Simulation summary

When UPdIn (P-62m) is measured, the ordered moment is 1.5 μB (for U).
Q: What does OFR2 give for the U-Pd-In compound UPdIn (P-62m)?
A: The density of states within about 0.2 eV of the Fermi energy is 1.367 states/eV per atom, the near-EF spin polarization is 61.33 % and the maximum site-projected spin moment is 2.251 μ_B.

Q: What does HSE give for BaNiSn3 (I4mm) (+2% biaxial strain in the (001) plane)?
A: The density of states within about 0.2 eV of the Fermi energy is 0.346 states/eV per atom, the strain-induced change in total energy is 7.494 meV/atom and the half-trace of the in-plane stress tensor (compression negative) is 2.138 GPa.

Task: estimate the GGA-PBEsol result for the Pd-Al compound Pd2Al (Cmc2_1) (on the lattice of Au2Al).
Answer: density of states within about 0.2 eV of the Fermi energy 0.373 states/eV per atom

Q: What does GGA-PBEsol give for lanthanum molybdenum carbide (La2Mo2C3) (C2/m) (-1.5% biaxial strain in the (100) plane) (remark: doubtful: the average over energy may be far from the value at the Fermi level itself, and can even change the other way)?
A: The density of states within about 0.2 eV of the Fermi energy is 0.430 states/eV per atom.

Q: What does optB88-vdW give for niobium nitride (Nb2N) (Pnnm)?
A: The density of states within about 0.2 eV of the Fermi energy is 0.495 states/eV per atom.

Q: What does r2SCAN+SOC give for a (110)-oriented surface of Ag-In-Sn compound Ag2In3Sn2 (C2/m) (8.4 Å film) (remark: doubtful)?
A: The density of states within about 0.2 eV of the Fermi energy is 0.358 states/eV per atom.

Task: estimate the GGA-PBEsol result for MgScTiCSn (Pmmm) (+2.25% uniaxial strain along [010], other dimensions held).
Answer: density of states within about 0.2 eV of the Fermi energy 0.604 states/eV per atom, strain-induced change in total energy 4.975 meV/atom and uniaxial stress (tension positive) 4.088 GPa

Task: estimate the HSE result for the Cu-Al compound CuAl7 (Fm-3m) (on the lattice of AgAl7) (remark: doubtful).
Answer: density of states within about 0.2 eV of the Fermi energy 0.301 states/eV per atom